{"formula": "Rb2CaF4", "sg": "I4/mmm", "xc": "HSE06 hybrid DFT", "remark": "doubtful", "hole eff. mass (directional harmonic avg.) [m₀]": 5.487}
{"formula": "NiMnV2O7", "sg": "C2", "xc": "r2SCAN+U", "hole effective mass along [010] [m₀]": 7.2, "valence-band hole effective mass at an angle of 6° to the reciprocal axis a* [m₀]": 10, "hole band mass in a direction inclined at 6° to [001] [m₀]": 50}
{"formula": "Sb4MnSe8", "sg": "R-3m", "case": "using the Ti4MnSe8 cell parameters", "xc": "PBEsol+DMFT", "long-time d-shell moment in the paramagnet (maximum over sites) [Bohr magnetons]": 3.286, "largest unscreened (instantaneous) d-shell local moment [Bohr magnetons]": 3.499}
{"formula": "non-crystalline Zr19.8La13.9Ba2.9O63.4", "xc": "r2SCAN+rVV10", "remark": "a learned potential made the glass", "ion-clamped dielectric constant": 4.31, "static dielectric constant": 22.9}
{"formula": "PtZn2Ga", "sg": "P4/mmm", "xc": "HSE06 hybrid DFT", "lowest ω_opt(Γ) (< 0 if imaginary) [1/cm]": 89.41}
{"formula": "WTe2", "sg": "Pmn21", "case": "T/K = 300", "xc": "r2SCAN+rVV10", "median v_g (heat carriers, lowest-κ direction) [km/s]": 1.1, "median relaxation time of heat-carrying phonons along the lowest-κ direction [ps]": 140}
{"formula": "Mg4Se3S", "sg": "Pmn21", "xc": "r2SCAN and r2SCAN+rVV10", "static dielectric constant κ": 6.6}
{"formula": "Ta2NiSi2", "sg": "Immm", "xc": "r2SCAN meta-GGA", "electronic DOS in a window of about ±0.2 eV centered on the Fermi energy [states/eV per atom]": 0.220}
{"formula": "Nb2O5", "sg": "P1", "case": "Mo-for-Nb substitution (MoNb), site 1a: 0.71 0.47 0.0", "xc": "r2SCAN with HSE06 band edges", "remark": "further charges may be stable", "(0/1+) CTL above the VBM [eV]": 2.74}
{"formula": "Rb2Sm2ZrSe6", "sg": "C2/m", "xc": "r2SCAN+rVV10", "remark": "4f levels left out", "energy above hull (E_hull) [meV per atom]": 13, "density ρ [g/cm3]": 4.87}
{"formula": "rhombohedral SrCN2(11-20) covered by cubic InAs(110)", "xc": "r2SCAN+rVV10 with HSE06 band edges", "VBM of InAs relative to SrCN2 [eV]": 1.48, "CBM of InAs relative to SrCN2 [eV]": -2.63}
{"formula": "NaTl3Br4", "sg": "Cmmm", "xc": "HSE06 hybrid DFT", "calculated band gap [eV]": 2.74}
{"formula": "zinc-blende HgSe", "xc": "AM05", "bulk modulus B_0 [GPa]": 48, "experiment": "bulk modulus = 51.6 GPa (zinc blende, high-pressure elastic constant measurement)"}
{"formula": "Ag2TeI4", "sg": "I4/m", "case": "ε_biax = +1.6% in the (100) plane, all other strains zero", "xc": "r2SCAN meta-GGA", "strain energy per atom [meV per atom]": 1.742, "average in-plane stress (tensile positive) [GPa]": 0.442}
{"formula": "tetragonal InGaP2(001) [zincblende (100)] covered by cubic GaP(100), fit 3", "xc": "HSE06 hybrid DFT", "remark": "not checked against measurements", "VBM of GaP relative to InGaP2 [eV]": -0.13, "CBM of GaP relative to InGaP2 [eV]": 0.29}
{"formula": "Mg2ZnSnF8", "sg": "Cmmm", "xc": "r2SCAN meta-GGA", "electron DOS effective mass [m₀]": 0.76, "N_c at 300 K [per cm³]": 1.7e+19, "energy separation between the two lowest conduction bands [eV]": 1.17, "effective hole mass [m₀]": 1.8, "hole DOS effective mass [m₀]": 5.8, "effective density of states at the valence band edge at 300 K [per cm³]": 3.5e+20}
{"formula": "Na4CrTi3S8", "sg": "R3m", "xc": "r2SCAN meta-GGA", "electron effective mass in the ab plane [m₀]": 0.68, "effective electron mass in the c direction [m₀]": 2.3}
{"formula": "Ca2ScRuO6", "sg": "C2/m", "xc": "HSE06 hybrid DFT", "density ρ [g/cm3]": 4.492, "mean NN distance [Å]": 2.028, "lattice constant a [Å]": 9.487, "b-axis lattice constant [Å]": 5.538, "c [Å]": 5.534, "β (conventional cell) [deg]": 125.0}
{"formula": "Nb3Ru2", "sg": "P4/mmm", "xc": "r2SCAN meta-GGA", "density ρ [g/cm3]": 9.85}
{"formula": "MgCo2Si", "sg": "P4/mmm", "xc": "r2SCAN meta-GGA", "elastic tensor component C11 [GPa]": 306, "elastic tensor component C12 [GPa]": 84.5, "elastic tensor component C13 [GPa]": 90.1, "elastic tensor component C33 [GPa]": 176, "elastic tensor component C44 [GPa]": 119, "elastic tensor component C66 [GPa]": 105}
{"formula": "baddeleyite-type TiO2", "sg": "P21/c", "case": "T/K = 300", "xc": "r2SCAN meta-GGA", "lattice component of thermal conductivity (κ_l) [W m⁻¹ K⁻¹]": 9.3, "lattice thermal conductivity κ_pure of isotopically pure material [W m⁻¹ K⁻¹]": 9.4, "lattice contribution to the thermal conductivity with 100 nm grains [W m⁻¹ K⁻¹]": 7.6, "lattice heat diffusivity [mm²/s]": 3.0, "isochoric heat capacity Cv [MJ/(m³ K)]": 3.07, "heat-capacity-weighted relative anharmonic linewidth (% of phonon frequency)": 1.8, "experiment": "TiO2 (rutile, P42/mnm): thermal conductivity = 8 W/(m K) (single crystal, mean of a and c axis directions)"}
{"formula": "rock-salt SnTe", "sg": "Fm-3m", "xc": "HSE06 with spin–orbit coupling", "intrinsic Seebeck coefficient at 300 K [μV/K]": 100, "intrinsic Seebeck coefficient at 600 K [μV/K]": 72, "intrinsic Seebeck coefficient at 900 K [μV/K]": 62}
{"formula": "Mg4SSeTe2", "sg": "Cm", "xc": "HSE06 hybrid DFT", "density ρ [g/cm3]": 3.336, "mean NN distance [Å]": 2.574, "lattice constant a [Å]": 14.44, "b-axis lattice constant [Å]": 4.327, "c [Å]": 7.498, "β (conventional cell) [deg]": 100.0}
{"formula": "Ir2Pt6BeSi3", "sg": "Cmmm", "xc": "r2SCAN meta-GGA", "net spin moment [Bohr magnetons per atom]": 0.00}
{"formula": "Cu2HfSe3", "sg": "P21/m", "xc": "MACE-MPA-0+D3(BJ) (machine-learned potential)", "ΔH_f [eV atom⁻¹]": -0.68}
{"formula": "ScHfAl4", "sg": "F-43m", "xc": "LAK", "mean atomic volume [Å³ per atom]": 17.7}
{"formula": "NaGaTe2", "sg": "I-42d", "xc": "HSE06+D3", "calculated direct band gap [eV]": 2.40, "calculated band gap in the presence of spin-orbit coupling [eV]": 2.22, "density ρ [g/cm3]": 4.66, "E_hull (compound itself excluded from the hull) [meV per atom]": 59}
{"formula": "Ba2NpO5", "sg": "C2/c", "xc": "r2SCAN meta-GGA", "shortest Np–O distance [Å]": 1.98, "shortest Ba–O distance [Å]": 2.62}
{"formula": "Mo2Ru3Ga", "sg": "P4/mmm", "xc": "r2SCAN meta-GGA", "unscreened free-carrier plasma energy ħω_p [eV]": 6.60, "lowest unscreened intraband plasma energy over electric-field directions [eV]": 4.65, "solar absorptance of an opaque sample [%]": 35, "visible light transmittance of a 10 nm film [%]": 11, "width of the energy range where the principal components of Re ε differ in sign [eV]": 0.00, "average interband dielectric loss factor ε″ over the 800–2500 nm band": 34}
{"formula": "Na2Li(NH2)3", "sg": "P42/m", "case": "H vacancy (VH), Wyckoff position 8k (0.24, 0.31, 0.43)", "xc": "r2SCAN with HSE06 band edges", "(1-/0) CTL above the VBM [eV]": 2.19, "(1-/0) CTL below the CBM [eV]": 1.80}
{"formula": "V6PtSi", "sg": "Pm-3", "xc": "r2SCAN meta-GGA", "σ_abs/V for a small spherical nanoparticle in water at λ = 400–700 nm [μm²/μm³]": 10, "σ_abs/V for a small spherical nanoparticle in water at λ = 700–1350 nm [μm²/μm³]": 2.5}
{"formula": "MnRhCuAl2", "sg": "I4mm", "xc": "r2SCAN meta-GGA", "density ρ [g/cm3]": 6.82, "E_hull (compound itself excluded from the hull) [meV per atom]": 69, "cohesive energy (E_coh) [eV atom⁻¹]": 4.51, "DOS(E_F) [per eV per atom]": 0.46}